Simulation summary

ScHf₂Pt₂ (space group P4/mbm) by r2SCAN -> electric field gradient (EFG) Vzz at scandium nuclei 5.37 ×10²¹ V/m², EFG asymmetry parameter η at the Sc site 0.00, magnitude of e²qQ/h at the Sc site 28.6 MHz, highest pure quadrupole resonance frequency of scandium 6.12 MHz
CaMg2Cu2Ge2 (space group R-3m) by r2SCAN -> optical reflectivity R at 450 nm 53 %, optical reflectivity R at 550 nm 45 %, optical reflectivity R at 633 nm 44 %, optical reflectivity R at 650 nm 44 %
CoSn4 (space group P4/nbm), -0.5% biaxial strain in the (001) plane by PBEsol -> E_strained − E_unstrained 0.614 meV/atom, average in-plane normal stress (+ tensile, − compressive) -0.975 GPa
Ti₂Mo₃CrC₆ (space group P6̄m2) by r2SCAN -> formation enthalpy -0.41 eV per atom
Ni2Al2Si (space group P-3m1) by r2SCAN -> mean Ni Bader volume 18.6 Å3, mean Al Bader volume 6.6 Å3, mean Si Bader volume 14.2 Å3
Ta3Ni on amorphous SiO2 by r2SCAN with HSE06 band edges (remark: a learned potential made the glass; doubtful) -> p-SBH 5.12 eV
HgCd₂S₃ (space group Cmc2₁), electrons in the conduction band by r2SCAN + SOC -> Seebeck coefficient S at T = 600 K and doping concentration 1e+18 cm⁻³ -320 μV/K, Seebeck coefficient S at T = 600 K and doping concentration 1e+19 cm⁻³ -145 μV/K, Seebeck coefficient S at T = 600 K and doping concentration 1e+20 cm⁻³ -47 μV/K
YScNiCu (space group Amm2) by r2SCAN -> electric field gradient (EFG) Vzz at nickel nuclei -4.65 ×10²¹ V/m², EFG asymmetry parameter η at the Ni site 0.73, magnitude of e²qQ/h at the Ni site 18.2 MHz, highest pure quadrupole resonance frequency of nickel 9.87 MHz, electric field gradient (EFG) Vzz at copper nuclei -4.71 ×10²¹ V/m², EFG asymmetry parameter η at the Cu site 0.98
Sr4CaYCu4Ga2O14 (space group C2) by HSE06 -> size of the largest magnetic moment inside any copper atomic sphere 0.62 μ_B
cubic perovskite SrFeO₃ by r2SCAN+U -> 400–700 nm absorption cross section per volume of a sphere in water in the small-particle limit 15 μm²/μm³, 700–1350 nm absorption cross section per volume of a sphere in water in the small-particle limit 17 μm²/μm³
K₈At₅Br₃ (space group R3̄m), astatine monovacancy, Wyckoff position 9d at (0.5, 0, 0.5), chemical potential limit that minimizes the defect formation energy by r2SCAN+rVV10 with HSE06 band edges -> formation energy (EF = Eg/2) -0.84 eV
AgInSeS (space group Cc), Ag on In's site by r2SCAN+rVV10 with HSE06 band edges (remark: further charges may be stable) -> unpaired-spin count for q = 0 2, unpaired-spin count for q = -1 1, unpaired-spin count for q = -2 0.00
V2MoO8 (space group Cm) by r2SCAN and r2SCAN+rVV10 (remark: has imaginary modes) -> high-frequency dielectric constant 5.73, refr. index 2.39, Δn 0.625, below-bandgap Fresnel reflectance 0.169, electronic polarisability 20.8 Å³ per formula unit, maximum polar LO phonon wavenumber 1083 cm-1
ScZr2Ni2 (space group P4/mbm) by MACE-MPA-0 (machine-learned potential) -> atomic volume 18.0 A^3/atom
PrMnO3 (space group Pnma) by r2SCAN (remark: 4f levels left out) -> calculated full band gap of the gapped spin channel 3.73 eV
MnGaO₃ (space group Cmcm) by HSE06 -> size of the largest magnetic moment inside any manganese atomic sphere 3.42 μ_B
Hf4AuZn3 (space group Pmm2) by r2SCAN -> Drude plasma energy ħΩ_p 3.87 eV, r.m.s. Fermi speed 3.92 ×10⁵ m/s, product of resistivity and mean free path 13.4 ×10⁻¹⁶ Ω m², lowest free-carrier plasma energy 2.11 eV, max. plasma freq. 4.81 eV, electrical resistivity times electron mean free path (ρ·λ) for transport along the best axis 9.42 ×10⁻¹⁶ Ω m²
W₃MoSe₆S₂ (space group P3m1) by r2SCAN+rVV10 -> avg. on-site spring constant k of W 385 N/m, avg. on-site spring constant k of Mo 366 N/m, avg. on-site spring constant k of Se 206 N/m, avg. on-site spring constant k of S 209 N/m
ScPO₄ (space group P6₄22) by HSE06 -> calculated direct gap Eg^dir 6.86 eV, calculated E_gap with SO coupling 6.85 eV; vs experimental value: ScPO4 (I41/amd): band gap = 7.2 eV
PuMgRuRh (space group F-43m) by r2SCAN -> calculated E_gap with SO coupling 0.00 eV
V2O5 (space group P4/n), temperature: 900, carriers: electrons, doping: 19 by r2SCAN's bands with HSE06's correction to the gap (with spin-orbit coupling) -> calculated E_gap with SO coupling 2.70 eV; vs experimental value: V2O5 (orthorhombic alpha-V2O5, Pmmn): optical gap = 2.47 eV (powder, UV-Vis absorption)
GeO₂ (space group I4/m) by PBEsol -> lowest zone-centre optic mode frequency (negative when imaginary) 136.5 cm-1, isotropic average of the lattice thermal conductivity tensor at room temperature 24.40 W/m·K, lattice thermal conductivity perpendicular to the c axis at room temperature 16.77 W/m·K, κL along the c axis at room temperature 39.66 W/m·K, average lattice thermal conductivity of the isotopically pure crystal at room temperature 25.13 W/m·K; vs experimental value: GeO2 (P42/mnm): thermal conductivity = 52.9 W/(m K) (film, 1100 nm, along c, 300 K, time-domain thermoreflectance)
Na₃Cr(BO₃)(PO₄) (space group P2₁/m) by r2SCAN+U -> atomic volume 11.4 A^3/atom
LaPdO3 (space group Pnma) by r2SCAN -> atomic volume 13.0 A^3/atom; vs experimental value: volume = 12.86 Å³/atom (diffraction)
1L-MoTe₂/1L-Mo₀.₅W₀.₅Se₂ by HSE06 with r2SCAN's spin-orbit shift -> calculated energy gap of Mo₀.₅W₀.₅Se₂ 1.76 eV, calculated energy gap of MoTe₂ 1.37 eV
BaCuN (space group C2/c) by r2SCAN -> Cu–N nearest-neighbor distance 1.84 angstrom, Ba–N nearest-neighbor distance 2.78 angstrom
SrScAl₂ (space group Amm2) by HSE06 -> lowest zone-centre optic mode frequency (negative when imaginary) 117.1 cm-1
Ca₃CeNp₂N₆ (space group C2/m) by r2SCAN -> mean Bader charge on calcium atoms 1.46 e, mean Bader charge on cerium atoms 1.95 e, mean Bader charge on neptunium atoms 2.08 e, mean Bader charge on nitrogen atoms -1.75 e
Be₂Y₂O₅ on 4H-SiC by r2SCAN with hybrid band edges (remark: a learned potential made the glass) -> VBM of 4H-SiC relative to Be₂Y₂O₅ 2.459 eV
YZrCu₂Ge₂ (space group P6̄m2) by HSE06 -> DOS near EF (about ±0.2 eV) 0.287 states/eV per atom
Sc2GeTe4 (space group R-3m) by r2SCAN+rVV10 -> net magnetization 0.00 μB/atom
Pb₅ZrTi₄O₁₅ (space group Cmm2), lead-site europium, site 4e, (x, y, z) = (0, 0.2, -0.01), μ limit with the lowest defect E_form by r2SCAN with HSE06 band edges -> formation energy (EF = Eg/2) 0.14 eV